Within HSE06, CoGeRhTi in R3m, rhombohedral is found to have a calculated electronic band gap of 0.9 eV.
A 2D sheet of MgSSeSn (both in-plane lattice constants changed by +2.25%) was studied in HSE06, where its calculated electronic band gap equals 1.9 eV.
Within HSE06, CuBiS2 in I-42d is found to have a calculated electronic band gap of 1.1 eV. Experimentally, CuBiS2 (Pnma) has a band gap of 1.65 eV (approximate value).
F4HgLiRb in P21/m, monoclinic was studied in HSE06, where its calculated electronic band gap equals 4.5 eV.
Within r²SCAN, xenotime-type AsHoO4 (remark: 4f levels left out) is found to have a calculated electronic band gap of 4.8 eV.
Within HSE06, InTiNbO6 in P-31c is found to have a calculated electronic band gap of 4.0 eV.
Within HISS, CsGdHgSe3 in Cmcm, orthorhombic (r2SCAN+rVV10 optimized structure) is found to have a calculated electronic band gap of 2.7 eV. Experimentally, CsGdHgSe3 (Cmcm) has a band gap of 2.54 eV (orthorhombic, single crystal, (010) face).
GeSiO4 in P3121 was studied in an optimally tuned hybrid with spin-orbit coupling, where its calculated electronic band gap equals 8.5 eV.
Within PBEsol, PtPbSbO6 in P312 is found to have a calculated electronic band gap of 0.0 eV.
Within HSE06, GeNi2Pt in P4/mmm, tetragonal is found to have a calculated electronic band gap of 0.0 eV.
Within PBEsol, wurtzite GaP is found to have a calculated electronic band gap of 1.3 eV. As measured, GaP (P63mc) has a band gap of 2.19 eV (nanostructure, film, 10 K, photoluminescence excitation).
Within HSE06, Ca4Al2Sb2Te3 in R-3m is found to have a calculated electronic band gap of 1.0 eV.